Computed values

| crystal | space group | case | measured | theory | remark | result |
|---|---|---|---|---|---|---|
| Ti6FeP2 | P-62m, no. 189 | - | - | r²SCAN | - | worst-axis ρ0λ 48.1 ×10⁻¹⁶ Ω m² |
| HfNiGe(001) surface | Pnma, no. 62 | terminated by Ni over Ge | - | r²SCAN | - | surface energy γ 2.19 J/m2 |
| YMg2Ag2Sn2 | R-3m, no. 166 | - | - | r²SCAN | - | D(EF) with spin-orbit interaction 0.26 per eV per atom |
| Ba2AuSn2 | C2/m, no. 12 | - | - | r²SCAN | - | incompressibility 36 GPa |
| BaZnFeF7 | P2_1/c, no. 14 | - | - | r2SCAN+U | - | distance to the convex hull 0.0 meV per atom; mass density 4.93 g/cc |
| Nb3Se2 | I4/mmm, no. 139 | - | - | r2SCAN+D3(BJ) | - | heat of formation -0.72 eV per atom |
| FeIr3Al4 | I4/mmm, no. 139 | - | - | r²SCAN | - | volume per atom 12.9 Å3/atom |
| NiWO4 | P2/c, no. 13 | - | band gap 3.0 eV (monoclinic wolframite, powder, 300 K, optical absorption) | r2SCAN+DMFT at 600 K, paramagnetic | - | maximum DMFT instantaneous local moment √⟨m_z²⟩ 1.90 μB; DMFT long-time local moment along one axis in the paramagnetic state, maximum over sites 1.85 μB; Eg (DMFT, paramagnetic) 3.61 eV |
| RhAsSe | P2_13, no. 198 | - | - | PET-OMAD-S (machine-learned potential) | - | volume per atom 17.3 Å3/atom |
| Sm3Ga5O12 | Ia-3d | - | bulk modulus 169.27 GPa (garnet, cubic, 293 K, adiabatic, from single-crystal elastic constants, ultrasonic pulse) | r²SCAN | 4f levels left out | hydrostatic pressure coefficient of the energy gap 35.7 meV/GPa; theoretical volume deformation potential of the band gap aV -6.23 eV; theoretical volume deformation potential of the minimum direct band gap -6.23 eV; modulus of hydrostatic compression 174 GPa |
| LaZrTaN3 | P2_1/m, no. 11 | - | - | r²SCAN | - | La 5d projected DOS at the Fermi level (states/eV per La atom) 0.20; La 4f projected DOS at the Fermi level (states/eV per La atom) 0.086; Zr 4d projected DOS at the Fermi level (states/eV per Zr atom) 0.36; Ta 5d projected DOS at the Fermi level (states/eV per Ta atom) 0.67; N 2p projected DOS at the Fermi level (states/eV per N atom) 0.11 |
| Zr6RuAs2 | P-62m, no. 189 | - | - | r²SCAN | - | zirconium 4d occupation number per atom 3.1; zirconium 4d band centre (filled states only, Fermi level at zero) -1.88 eV; ruthenium 4d occupation number per atom 7.3; ruthenium 4d band centre (filled states only, Fermi level at zero) -2.75 eV; arsenic 4s occupation number per atom 1.5; arsenic 4s band centre (filled states only, Fermi level at zero) -11.65 eV |
| Ba3U2SnS9 | P-3m1 | - | - | r2SCAN+rVV10 | - | net spin moment 0.00 μ_B/atom |
| zinc oxide (11-20) (P6_3mc)/silver aluminum telluride (101) (I-42d) | - | - | - | r2SCAN+rVV10 | - | work of separation 1.05 J/m2; shortest nearest-neighbour distance across the interface 1.76 Å; interface dipole potential -0.326 eV |
| K2PdAs2Se6 | P-3, no. 147 | - | - | HSE | - | theoretical electronic band gap 0.82 eV |
| ZnCrO4 | C2/m, no. 12 | - | - | r²SCAN | - | mass density 4.10 g/cc |
| Ta2Mn3Si | P63/mmc | (10-10) surface, 4.2 Å film | - | r²SCAN | - | average DOS within approximately ±0.2 eV of the Fermi level 0.819 states/eV per atom; electron spin polarization in an energy window around EF -24.78 %; largest local magnetic moment (spin contribution) 3.818 μB |
| LiMnFeF6 | P321 | - | - | HSE | - | theoretical electronic band gap 3.16 eV |
| CuMnAs(110) (P4/nmm)/tantalum diboride (0001) (P6/mmm) | - | - | - | r2SCAN+rVV10 | - | work of separation 3.56 J/m2; shortest nearest-neighbour distance across the interface 2.59 Å; ΔΦ (CuMnAs relative to TaB2) -0.77 eV |
| D03 Fe3Co | Fm-3m | interstitial B | - | r²SCAN | sensitive to the k-mesh | binding energy of a single interstitial B atom -1.27 eV |
| Sr2In3Bi2 | C2/m, no. 12 | - | - | r2SCAN+rVV10 | - | bare Drude plasma energy 3.86 eV; minimum unscreened plasma energy over polarizations 2.32 eV; energy of the lowest-lying plasmon 11.04 eV; LSPR quality factor −ε′/ε″ (λ = 633 nm) 0.15; fraction of incident sunlight absorbed by an opaque specimen 42 %; luminous transmittance T_lum for a 10 nm thin film 26 % |
| Sc5Co2Sb | I4/mcm, no. 140 | - | - | r²SCAN | - | magnetic polarization J 0.012 T; DOS spin polarization at EF -4 % |
| Sr2MgZn3Al4 | P-4m2, no. 115 | - | - | r²SCAN | - | optical absorption per unit volume of a small spherical particle in water between 400 and 700 nm 15 μm²/μm³; optical absorption per unit volume of a small spherical particle in water between 700 and 1350 nm 7.4 μm²/μm³ |
| niobium in contact with H-terminated diamond(001) | - | - | - | r2SCAN with HSE06 band edges | this method failed its lab check | ΦBn 4.29 eV; ΦBp 1.01 eV |